Calculated properties

1. C4H6N2O4 (space group P-1), P = 3 GPa: r2SCAN+D3(BJ) calculated band gap 3.35 eV
2. infinite-layer SrCuO2: r2SCAN+U calculated band gap 0.66 eV [expt.: SrCuO2 (Cmcm): optical gap = 1.42 eV (roughly, for light polarised along the Cu–O chains, at 300 K, by optical absorption and photoreflectance, on a single crystal)]
3. Ti4AuInC2 (space group P-6m2): r²SCAN calculated band gap 0.00 eV
4. Sc8PSe3S3 (space group R-3m): r²SCAN calculated band gap 0.00 eV
5. Zr3O (space group Pnna): r²SCAN calculated band gap 0.00 eV
6. LiY2GaO (space group P4/mmm): r²SCAN calculated band gap 0.00 eV
7. NiBe16Si16As32 (space group P2): r²SCAN calculated band gap 0.55 eV
8. TiMo3S6Te2 (space group P3m1), -1.6% (0001) biaxial strain: vdW-DF2 calculated band gap 0.00 eV
9. FeRhO3 (space group C2/m): r2SCAN+U calculated band gap 1.26 eV
10. CaLiAl (space group P-62m), in the unit cell of CaMgAl: HSEsol calculated band gap 0.00 eV
11. SrLa2Te2F4 (space group I4/mmm): HSE calculated band gap 1.36 eV
12. Na2CaNb4O8 (space group P-62m): HSE calculated band gap 2.08 eV